Simulation summary

crystal, symmetry, case, functional, result, experiment
trigonal Pb₂InTe₃, P3̄m1, -, r2SCAN+rVV10, volume 32 Å3/atom, -
monoclinic tetrapotassium divanadate (K₄V₂O₇), C2/m, -, HSE06, calculated minimum direct band gap 5.16 eV, -
antifluorite dilithium sulfide, -, "biaxial ε∥ = -1.5%, (110) plane", LDA, calculated band-gap energy 3.1 eV, -
CaBr2, P-3m1, -, r2SCAN+rVV10, E_f -2.3 eV/atom, CaBr2 (Pnnm): formation enthalpy = -682.8 kJ/mol
antiperovskite Mn₃ZnN, -, -, r2SCAN, volume 12 Å3/atom, volume = 11.88 Å³/atom (diffraction)
diamond-cubic Ge, Fd-3m, at 4 GPa, PBEsol, calculated band-gap energy 0.3 eV, -
BaThS6, Pm-3, -, r2SCAN, ρ_calc 5.19 g/cm3; energy relative to competing phases 40 meV per atom; cohesive energy of the solid 4.70 eV/atom, -
tetragonal BaClI, P4/nmm, -, HSE06@PBE, calculated minimum direct band gap 4.504 eV, -
tetragonal CdNi₂O₄, I4₁/a, -, r2SCAN+U, ρ_calc 6.36 g/cm3, -
cubic ScPd₂Cd, Fm3̄m, -, r2SCAN, ρ_calc 8.92 g/cm3; cohesive energy of the solid 4.07 eV/atom; Fermi-level density of states 0.56 per eV per atom, -
tetragonal MgCo₂B₂, I4/mmm, -, r2SCAN, volume 10 Å3/atom, -
rhombohedral P₃H₁₂IBr₂, R3̄c, -, r2SCAN+rVV10, volume 17 Å3/atom, -
Li3AgAl4Te8, P-4, wavelength: 1550, "crystal optics for second-harmonic generation (r2SCAN's bands, shifted to HSE06's gap)", 1550 nm birefringence 0.024; short-wavelength phase-matching limit of the SHG output 1361 nm, -
rhombohedral AuScSe₂, R3̄m, -, r2SCAN, net magnetic moment μ 0.0 μ_B/atom, -
CsI, Fm-3m, -, r2SCAN, ρ_calc 3.65 g/cm3; energy relative to competing phases -262 meV per atom; cohesive energy of the solid 2.74 eV/atom, "CsI (Pm-3m): density = 4.52 g/cm³ (single crystal, 293 K), cohesive energy = 128.3 kcal/mol (298 K)"
orthorhombic ScZrP, Pnma, -, r2SCAN, ρ_calc 4.79 g/cm3; energy relative to competing phases 53 meV per atom; cohesive energy of the solid 5.53 eV/atom; Fermi-level density of states 0.53 per eV per atom, -
LuVO₃ perovskite, -, -, r2SCAN, net magnetic moment μ 0.4 μ_B/atom, -
CsCr5Se8, C2/m, -, "r2SCAN fit to orders, Monte Carlo", Curie point from a fit to magnetic orderings 164 K, -
AuCu3-type YIn₃, Pm3̄m, "biaxial ε∥ = +1%, (001) plane", PBEsol, ρλ figure of merit for basal-plane transport 11.88 10⁻¹⁶ Ω m²; c-axis resistivity–mean free path product 10.16 10⁻¹⁶ Ω m²; strain energy 1.941 meV per atom; avg. in-plane stress (+ = tension) 1.253 GPa, -
stannite-type copper zinc tin sulphide, -, -, r2SCAN, ρ_calc 4.60 g/cm3; energy relative to competing phases 5 meV per atom; cohesive energy of the solid 3.61 eV/atom, "density = 4.567 g/cm³ (kesterite, powder, X-ray density, X-ray diffraction)"
KI, Fm-3m, at 4 GPa, MS2, calculated minimum direct band gap 5.268 eV, KI (Fm-3m) at ambient pressure: band gap = 6.3 eV
AgCuAl2, Fm-3m, -, PBE, frequency of the lowest Γ-point optical mode (negative values denote imaginary frequencies) 86.85 cm^-1, -
tetragonal iron(II) sulphate (FeSO₄), I4̄, -, r2SCAN+U, E_f -1.6 eV/atom, "FeSO4 (Cmcm): formation enthalpy = -932 kJ/mol (powder, 298.15 K, enthalpy of solution)"
tetragonal CaIr₂Ge₂, I4/mmm, -, r2SCAN+rVV10, volume 18 Å3/atom, -
orthorhombic Ca₂La₂O₅, Cmcm, -, r2SCAN, volume 16 Å3/atom, -
pyrite-type copper diselenide, -, -, PBEsol with the coupling to phonons, Sommerfeld coefficient 7.46 mJ/(mol K²), -
Ca3Cu2FeN4, P-4m2, -, r2SCAN, largest site-resolved magnetic moment 2.09 Bohr magnetons; μ_0M_s 0.00 T; unsigned degree of spin polarisation at EF 0.0 %; energy of the lowest non-ferromagnetic order relative to the ferromagnetic state -276 meV per magnetic atom, -
hexagonal Hf₂Zr₃Au₃B, P6₃/mcm, -, "PBEsol, harmonic", "PBEsol frequency of the lowest zone-center optical mode (imaginary given as negative) 46 cm^-1; highest zone-centre vibrational frequency in PBEsol neglecting LO–TO splitting 537 cm^-1; lowest phonon frequency at cell-doubling q-points (PBEsol, negative if imaginary) 44 cm^-1; GGA-PBEsol frequency of the leading phonon instability (negative, 0 if absent) 0 cm^-1; maximum phonon frequency (PBEsol) 539 cm^-1; average phonon frequency (PBEsol) 160 cm^-1", -
KMnO2, Pmc21, -, r2SCAN+U+rVV10, ρ_calc 4.02 g/cm3; energy relative to competing phases 8 meV per atom, -
trigonal NaCaScF₆, P3, compare: mixture, PBEsol against the same mixture, ΔE vs. competing-phase mixture (PBEsol) 37 meV per atom, -
dirhodium trioxide(II), -, -, DD-r2SCANH with spin-orbit coupling, lowest direct band-to-band transition energy minus band gap in DD-r2SCANH 0.00 eV, -
rhombohedral PbTeI₆, R3, -, r2SCAN with spin-orbit coupling, VBM spin splitting (r2SCAN) 132 meV; CBM spin splitting (r2SCAN) 34 meV; Rashba coupling strength αR at the bottom of the conduction band in r2SCAN 0.17 eV Å; r²SCAN single-axis weight of the spin polarisation at the bottom of the conduction band 78 %; overall uniaxial spin fraction at the conduction band minimum in r²SCAN 43 %, -